First-principles data

With BEEF-vdW, we obtain for WMn2InB4 in #47 a calculated E_gap of 0.00 eV. Calculations on Mo6Ni6C in #227 with r2SCAN yield an imaginary dielectric function ε_2 (interband only) at 0.5 eV of 173, an imaginary dielectric function ε_2 (interband only) at 0.75 eV of 106, an imaginary dielectric function ε_2 (interband only) at 1 eV of 65, an imaginary dielectric function ε_2 (interband only) at 1.25 eV of 53, an imaginary dielectric function ε_2 (interband only) at 1.5 eV of 46 and an imaginary dielectric function ε_2 (interband only) at 2 eV of 31. With PBEsol, we obtain for ZnGa2SiAsP3 in Cm a highest Γ-point phonon frequency of the simulation cell of 464.7 cm-1 and an energy relative to the composition-weighted average of ZnGa2SiAs4 and ZnGa2SiP4 in their I-42m forms of 3.889 meV/atom. With r2SCAN, we obtain for hexagonal MnNiGa in P63/mmc a shear elastic modulus of 67.5 GPa, an E-modulus of 174 GPa, a Poisson's ratio ν of 0.29, a density ρ of 7.83 g/cc, a bulk modulus (K) of 137 GPa and a universal anisotropic index of 0.39. Experimentally, it has a bulk modulus of 93.7 GPa (hexagonal, low-pressure, 300 K, synchrotron powder XRD in diamond anvil cell). Calculations on NiCo2Cu2Al in #44 with r2SCAN yield a volume of 11.6 Å3/atom. Calculations on Zn(HSeO3)2·2H2O in #14 with r2SCAN+rVV10 yield a C11 of 75.5 GPa, a C12 of 14.5 GPa, a C13 of 13.8 GPa, a C22 of 37.5 GPa, a C23 of 25.6 GPa and a C33 of 40.4 GPa. Calculations on negative charge carriers (e⁻) in beta-triboron silicide with HSE06 + spin-orbit coupling yield a thermopower S with 1e+18 carriers/cm³ at 600 K of -613 uV/K, a thermopower S with 1e+19 carriers/cm³ at 600 K of -415 uV/K, a thermopower S with 1e+20 carriers/cm³ at 600 K of -224 uV/K and a thermopower S with 1e+21 carriers/cm³ at 600 K of -63 uV/K. Calculations on CaCuAs in #194 with r2SCAN + spin-orbit coupling (remark: The undoped crystal's own electrons and holes change the coefficient by 10 μV/K or more up to 10¹⁹ per cm³ at 300 K, up to 10¹⁹ at 600 K and up to 10²⁰ at 900 K, and the second set's often at heavier doping and lower temperature too. Those values hang on the gap, and on giving electrons and holes the same relaxation time. r2SCAN usually makes a gap too narrow. HSE06 gives these bands a gap of 0.48 eV) yield an a-axis electrical conductivity per relaxation time σ/τ of the undoped material at 300 K of 0.74 ×10¹⁸ per Ω m s, an a-axis electrical conductivity per relaxation time σ/τ of the undoped material at 600 K of 4.3 ×10¹⁸ per Ω m s, an a-axis electrical conductivity per relaxation time σ/τ of the undoped material at 900 K of 11 ×10¹⁸ per Ω m s, a c-axis electrical conductivity per relaxation time σ/τ of the undoped material at 300 K of 0.26 ×10¹⁸ per Ω m s, a c-axis electrical conductivity per relaxation time σ/τ of the undoped material at 600 K of 1.5 ×10¹⁸ per Ω m s and a c-axis electrical conductivity per relaxation time σ/τ of the undoped material at 900 K of 3.6 ×10¹⁸ per Ω m s. With r2SCAN+rVV10, we obtain for a-Si–B–N–H (29 at.% Si, 34 at.% B, 21 at.% N and 16 at.% H, 2.310 g/cc) (remark: a learned potential made the glass) an E-modulus of 151.222 GPa, a mean number of nearest neighbours of 4.026, a mean bond distance of 1.850 Å, an energy of formation ΔE_f of -0.250 eV/atom and a pressure of 2.493 GPa. Calculations on rock-salt europium monotelluride with PBE yield a bulk elastic modulus of 34 GPa. In the lab, it shows a bulk modulus of 40 GPa (high-pressure compression). With r2SCAN, we obtain for Zr3Ni2PdZn3 in #189 an average imaginary part of the interband relative permittivity (800–2500 nm) of 34. With r2SCAN, we obtain for a-Ge17Se83 (remark: a learned potential made the glass) a low-frequency dielectric constant of 7.441. With MACE-MPA-0 (machine-learned potential), we obtain for SrCuSb in P-6m2 a wavenumber of the lowest-lying optical phonon at the Brillouin zone centre (negative if imaginary) of 83.72 cm-1. Calculations on LuPbH in #187 with r2SCAN yield a density of electronic states at ε_F of 0.20 per eV per atom. Calculations on Sc5Mo2C7 in #65 with r2SCAN yield a free-carrier plasma energy without interband screening of 2.42 eV, a lowest bare plasma energy over all polarisations of 1.29 eV, an energy of the lowest plasmon mode of 12.26 eV, a fraction of incident sunlight absorbed by an opaque specimen of 55 %, a visible light transmittance of a 10 nm film of 29 % and an energy width ΔE of the hyperbolic window of 0.08 eV. With r2SCAN, we obtain for Ba2GeSi in Amm2 a free-carrier plasma energy without interband screening of 1.77 eV, a lowest bare plasma energy over all polarisations of 1.26 eV, an energy of the lowest plasmon mode of 10.65 eV, a fraction of incident sunlight absorbed by an opaque specimen of 61 %, a visible light transmittance of a 10 nm film of 31 % and an energy width ΔE of the hyperbolic window of 0.00 eV. Calculations on Ra2MnPuO6 in #225 with r2SCAN+U yield an enthalpy of formation of -2.86 eV/atom. Calculations on CsNaLiSb in #11 with r2SCAN+rVV10 yield a m_e* (DOS) of 0.22 m_0, a N_C (300 K) of 2.6e+18 cm⁻³, a CB1–CB2 separation of 0.43 eV, an effective mass (holes) of 0.64 m_0, an effective hole mass for density of states calculations of 1.4 m_0 and a hole effective density of states (Nv) at 300 K of 4.4e+19 cm⁻³. Calculations on CoNi2Pt in #25 with r2SCAN yield a 3d-projected electron count per Co site in the occupied bands of 7.7, a barycentre of the filled part of the Co 3d band referenced to the Fermi energy of -2.90 eV, a 3d-projected electron count per Ni site in the occupied bands of 8.8, a barycentre of the filled part of the Ni 3d band referenced to the Fermi energy of -2.22 eV, a 5d-projected electron count per Pt site in the occupied bands of 9.0 and a barycentre of the filled part of the Pt 5d band referenced to the Fermi energy of -4.03 eV. With r2SCAN+rVV10, we obtain for CsLiTcI6 in #149 an average QTAIM charge of Cs of 0.84 e, an average QTAIM charge of Li of 0.90 e, an average QTAIM charge of Tc of 1.06 e and an average QTAIM charge of I of -0.47 e. With r2SCAN, we obtain for Ag3Cd2In in #13 a shear elastic modulus of 27 GPa and an E-modulus of 73 GPa. Calculations on SbOF3 in #71 with r2SCAN+rVV10 yield an average QTAIM charge of Sb of 3.37 e, an average QTAIM charge of O of -1.26 e and an average QTAIM charge of F of -0.70 e. Calculations on pyrochlore Eu2Tc2O7 with r2SCAN yield a 2p-projected electron count per O site in the occupied bands of 4.9 and a barycentre of the filled part of the O 2p band referenced to the Fermi energy of -4.11 eV. With LDA, we obtain for TiSb3P in #6 (uniaxial strain ε = +1% along [010]) a volume of 22.9 Å3/atom.